DFT results

[rVV10] IrSF (No. 156), at p = 4 GPa: lowest optical phonon at the zone centre (negative if imaginary) = 243.0 cm⁻¹
[PBEsol] vacancy-ordered double perovskite rubidium hexachlorostannate, -2% [001] uniaxial strain: lowest optical phonon at the zone centre (negative if imaginary) = 12.56 cm⁻¹, mean electronic relative permittivity = 2.978, long-wavelength refractive index (mean over directions) = 1.726, birefringence (extraordinary less ordinary index) = 0.001 [experiment: unstrained Rb2SnCl6 (Fm-3m): refractive index 1.665 (powder, at 589 nm, grain immersion in white light)]
[SevenNet-0 (machine-learned potential)] Hf2CuH2 (I4/mmm) (remark: doubtful: it relaxed to a cell whose proportions differ from the given one's by over 8%): lowest optical phonon at the zone centre (negative if imaginary) = 64.85 cm⁻¹
[PBEsol] Y₂RuAgC (No. 123): lowest optical phonon at the zone centre (negative if imaginary) = 52.17 cm⁻¹
[PET-MAD-S 1.6 (machine-learned potential)] Sr₄Ga₃Si (No. 25): lowest optical phonon at the zone centre (negative if imaginary) = 52.78 cm⁻¹
[PBEsol] LaCN2I (P21/m): lowest optical phonon at the zone centre (negative if imaginary) = 81.14 cm⁻¹, mean electronic relative permittivity = 6.139, long-wavelength refractive index (mean over directions) = 2.478
[LDA] SrCa₂O₃ (No. 164): lowest optical phonon at the zone centre (negative if imaginary) = 124.0 cm⁻¹, mean electronic relative permittivity = 3.902, long-wavelength refractive index (mean over directions) = 1.975, birefringence (extraordinary less ordinary index) = 0.002
[MACE-MPA-0 (machine-learned potential)] C15 TiCr₂: lowest optical phonon at the zone centre (negative if imaginary) = 177.6 cm⁻¹
[r2SCAN] Au₂Ag₈InSb (No. 12), at p = 2.5 GPa: lowest optical phonon at the zone centre (negative if imaginary) = 52.10 cm⁻¹
[r2SCAN] NaBiHf₂O₆ (No. 146), +3% [11-20] uniaxial strain: lowest optical phonon at the zone centre (negative if imaginary) = 87.36 cm⁻¹, mean electronic relative permittivity = 4.599, long-wavelength refractive index (mean over directions) = 2.145
[PET-OMat-S (machine-learned potential)] Mo₂PtNiSi₂ (No. 216): lowest optical phonon at the zone centre (negative if imaginary) = -34.43 cm⁻¹
[PBEsol] NaCa₂SbO (No. 123): lowest optical phonon at the zone centre (negative if imaginary) = 121.6 cm⁻¹
[PBEsol] GaAl₆P₂As₅ (No. 160): lowest optical phonon at the zone centre (negative if imaginary) = 38.88 cm⁻¹
[r2SCAN] CdHgZn₂Te₄ (No. 8): lowest optical phonon at the zone centre (negative if imaginary) = 24.01 cm⁻¹
[PET-OMat-S (machine-learned potential)] NaSbSe₂ (No. 166), ε_biax = +0.75% in the (11-20) plane: lowest optical phonon at the zone centre (negative if imaginary) = 55.40 cm⁻¹
[r²SCAN+D3(BJ)] 2H-WSe2 (P63/mmc), +1.5% biaxial strain in the (0001) plane: lowest optical phonon at the zone centre (negative if imaginary) = 22.10 cm⁻¹